First-principles data

r2SCAN meta-GGA run on Ba4Zn3HgAs4 in P1, in the unit cell of Ca4Zn3HgAs4 finished: frequency of the lowest Γ-point optical mode (negative values denote imaginary frequencies) = 39.39 1/cm
DFT (PBEsol) run on Fe2Al3 in I4/mmm finished: frequency of the lowest Γ-point optical mode (negative values denote imaginary frequencies) = 190.5 1/cm
HSE06 hybrid DFT run on Zr2PtH2 in I4/mmm finished: frequency of the lowest Γ-point optical mode (negative values denote imaginary frequencies) = 107.2 1/cm
MACE-MPA-0 (machine-learned potential) run on Fe7Ga in I4/mmm, biaxially strained by +1.5% in the (110) plane finished: frequency of the lowest Γ-point optical mode (negative values denote imaginary frequencies) = 146.8 1/cm
PET-OMat-S (machine-learned potential) run on WRh in Pmma finished: frequency of the lowest Γ-point optical mode (negative values denote imaginary frequencies) = 87.24 1/cm
r2SCAN meta-GGA run on Hf2VSi2Ge in Cmmm, in the unit cell of Ti2VSi2Ge finished: frequency of the lowest Γ-point optical mode (negative values denote imaginary frequencies) = 53.60 1/cm
r2SCAN meta-GGA run on Sr2CN2F2 in P-3m1, uniaxial strain ∥ [1-100]: +0.5% finished: frequency of the lowest Γ-point optical mode (negative values denote imaginary frequencies) = 69.51 1/cm
PET-OMat-S (machine-learned potential) run on Ag2GeTe3 in Imm2 (remark: metallic, and in good metals electrons carry most of the heat; the lattice part leaves out scattering by electrons, so may be too high) finished: frequency of the lowest Γ-point optical mode (negative values denote imaginary frequencies) = 27.46 1/cm, Tr(κ_L)/3 at 300 K = 1.151 W/m-K, direction-averaged lattice contribution to the thermal conductivity at 300 K with every element isotopically pure = 1.155 W/m-K
HSE06 hybrid DFT run on CrMoNi8 in P4/m finished: frequency of the lowest Γ-point optical mode (negative values denote imaginary frequencies) = 145.2 1/cm
r2SCAN meta-GGA run on Ca4Cu4SbAs3 in I4mm, under 5 GPa finished: frequency of the lowest Γ-point optical mode (negative values denote imaginary frequencies) = 71.53 1/cm
r2SCAN meta-GGA run on La2Hf2O7 in C2/m finished: frequency of the lowest Γ-point optical mode (negative values denote imaginary frequencies) = 76.12 1/cm, direction-averaged optical dielectric constant = 3.495, long-wavelength refractive index n_∞ averaged over polarisation directions = 1.869
PET-OMAD-S (machine-learned potential) run on Au3Ag2In in P-6m2, +0.75% shear strain between [11-20] and [0001] finished: frequency of the lowest Γ-point optical mode (negative values denote imaginary frequencies) = 29.37 1/cm
MACE-MPA-0 (machine-learned potential) run on CaNbNO2 in P4mm finished: frequency of the lowest Γ-point optical mode (negative values denote imaginary frequencies) = 130.9 1/cm
r2SCAN meta-GGA run on Ca2CdAsSb in Cmc21, on the lattice of Ca2MgAsSb finished: frequency of the lowest Γ-point optical mode (negative values denote imaginary frequencies) = 54.76 1/cm
DFT (PBEsol) run on In2Ga4AlP7 in Imm2, uniaxial strain ∥ [100]: +2%, transverse dimensions constant finished: frequency of the lowest Γ-point optical mode (negative values denote imaginary frequencies) = 51.06 1/cm
r2SCAN meta-GGA run on MgNa2SiSe4 in I-42m, in the unit cell of MgAg2SiSe4 finished: frequency of the lowest Γ-point optical mode (negative values denote imaginary frequencies) = 44.46 1/cm
rVV10 run on TiMoS2Te2 in P3m1 finished: frequency of the lowest Γ-point optical mode (negative values denote imaginary frequencies) = 22.43 1/cm
DFT (PBEsol) run on Cs2RbRhCl6 in Fm-3m, strained +4.5% in shear between [110] and [001] finished: frequency of the lowest Γ-point optical mode (negative values denote imaginary frequencies) = -27.35 1/cm, direction-averaged optical dielectric constant = 3.173, long-wavelength refractive index n_∞ averaged over polarisation directions = 1.781
MACE-MPA-0 (machine-learned potential) run on zirconium ditelluride in Fd-3m, in the unit cell of TiTe2 finished: frequency of the lowest Γ-point optical mode (negative values denote imaginary frequencies) = 51.30 1/cm
HSE06 hybrid DFT run on L12 Ni3Ge, -4.5% equibiaxial strain in (111), other strain components zero finished: frequency of the lowest Γ-point optical mode (negative values denote imaginary frequencies) = 179.2 1/cm
HSEsol run on HfZrInAl in P4mm finished: frequency of the lowest Γ-point optical mode (negative values denote imaginary frequencies) = 95.35 1/cm
DFT (PBEsol) run on KRbRuSe2Cl4 in I-4m2 (remark: doubtful: two programs disagree under PBEsol) finished: frequency of the lowest Γ-point optical mode (negative values denote imaginary frequencies) = -76.83 1/cm
rVV10 run on InSbSe3 in Cmc21 finished: frequency of the lowest Γ-point optical mode (negative values denote imaginary frequencies) = 27.07 1/cm
DFT (PBEsol) run on PbTe in P21/m, at 1.5 GPa finished: frequency of the lowest Γ-point optical mode (negative values denote imaginary frequencies) = 23.61 1/cm
DFT (PBEsol) run on tetragonal germanium oxide, biaxially strained by -1.5% in the (110) plane finished: frequency of the lowest Γ-point optical mode (negative values denote imaginary frequencies) = 132.3 1/cm, direction-averaged optical dielectric constant = 4.315, long-wavelength refractive index n_∞ averaged over polarisation directions = 2.077 [expt.: unstrained GeO2 (P42/mnm): electronic permittivity = 4.4 (along c); unstrained GeO2 (crystalline, 6-coordinated Ge, P42/mnm): refractive index = 2.016 (at 589 nm, mean over crystal directions if anisotropic)]
PET-OMat-S (machine-learned potential) run on BeAgVO4 in I-4 finished: frequency of the lowest Γ-point optical mode (negative values denote imaginary frequencies) = 62.13 1/cm, Tr(κ_L)/3 at 300 K = 2.409 W/m-K, lattice thermal conductivity perpendicular to the c axis at 300 K = 2.687 W/m-K, κ_L,c(300 K) = 1.853 W/m-K, direction-averaged lattice contribution to the thermal conductivity at 300 K with every element isotopically pure = 2.412 W/m-K
DFT (PBEsol) run on LaNiGe in P-6m2 finished: frequency of the lowest Γ-point optical mode (negative values denote imaginary frequencies) = 97.03 1/cm, ρ_ab (phonon-limited, 300 K) = 48.04 μΩ cm, ρ_c (phonon-limited, 300 K) = 186.3 μΩ cm, electron-phonon coupling constant λ = 0.926, 300 K electron mean free path = 2.663 nm
HSE06 hybrid DFT run on RhPt in I41/amd finished: frequency of the lowest Γ-point optical mode (negative values denote imaginary frequencies) = 58.17 1/cm
DFT (PBEsol) run on Sc6As2PSe3 in C2/m, uniaxial strain ∥ [100]: +1.2% finished: frequency of the lowest Γ-point optical mode (negative values denote imaginary frequencies) = 90.96 1/cm
PET-MAD-S 1.6 (machine-learned potential) run on Fr2CaZnI6 in P-3m1 finished: frequency of the lowest Γ-point optical mode (negative values denote imaginary frequencies) = 22.02 1/cm
rVV10 run on WMo2S4Te2 in Cm, +1% uniaxial strain along [010] finished: frequency of the lowest Γ-point optical mode (negative values denote imaginary frequencies) = 84.30 1/cm
PET-OMat-S (machine-learned potential) run on K2NiF4-type C2S finished: frequency of the lowest Γ-point optical mode (negative values denote imaginary frequencies) = 194.0 1/cm